1. BaSnO3 [R-3]: r2SCAN meta-GGA computed direct band gap with SOC 3.83 eV [expt.: BaSnO3 (cubic perovskite, Pm-3m): smallest direct gap = 3.57 eV (single crystal, 300 K, STEM-EELS)]
2. Rb4Ag2SbAs [Amm2]: r2SCAN+rVV10 computed direct band gap with SOC 1.45 eV
3. Ti2NiRuSb2 [I-42d]: r2SCAN meta-GGA computed direct band gap with SOC 0.70 eV
4. K2CdGeTe4 [I-42m]: r2SCAN+rVV10 computed direct band gap with SOC 0.81 eV
5. NaTlGa2Te4 [I422]: r2SCAN+rVV10 computed direct band gap with SOC 1.11 eV
6. SbBO3 [Cc]: r2SCAN+rVV10 computed direct band gap with SOC 4.03 eV
7. Lu2O2ICl [C2/m]: r2SCAN+rVV10 computed direct band gap with SOC 4.44 eV